Computed values

crystal & symmetry & case & experimental value & functional & remark & result \\
\hline
Y$_{5}$GeAs$_{4}$ & I4/m & - & - & r2SCAN & - & resistivity–mean free path product along the worst axis 37.9 ×10⁻¹⁶ Ω m² \\
VPt & P4/mmm & - & - & SCAN+rVV10 & doubtful: it includes the strain energy of another functional's geometry & E$_{form}$ -0.82 eV atom⁻¹ \\
Mg3Ni2 & R-3 & - & - & r2SCAN & - & incompressibility 68 GPa \\
Ga7N2P5 & I-4m2 & +2.25% uniaxial strain along [001], other dimensions held & - & PBEsol & - & strain energy per atom 3.897 meV atom⁻¹; σ (uniaxial, tension positive) 3.257 GPa \\
rhombohedral LaAlO$_{3}$(10$\bar{1}$4) with a body-centered cubic Mo(110) overlayer & - & - & - & r2SCAN+rVV10 & this method failed a lab check: work of separation & ideal work of separation 1.83 J/m² \\
RbBS$_{3}$ & P2$_{1}$/c & N$_\text{S}$, 4e site, x = 0.06, y = 0.7, z = 0.87, in the growth limit that most favours the defect & - & r2SCAN with HSE06 band edges & - & formation energy ΔE$_{f}$ with the Fermi level at the center of the bandgap 2.27 eV \\
YV$_{0.375}$Ti$_{0.625}$O$_{3}$ & Pnma & random substitutional alloy & - & r2SCAN+U & - & mean nearest-neighbour Ti–O distance 2.01 Å; mean nearest-neighbour V–O distance 2.09 Å \\
NdCuGa$_{3}$ & I4mm & - & ordered moment = 2.33 μB (single crystal, for Nd, 0.3 K, single-crystal neutron diffraction) & WC & - & near-Fermi-level density of states (DOS, window half-width ≈ 0.2 eV) 3.411 states/eV per atom; spin polarization near the Fermi level 90.78 %; maximum local spin moment 3.252 Bohr magnetons \\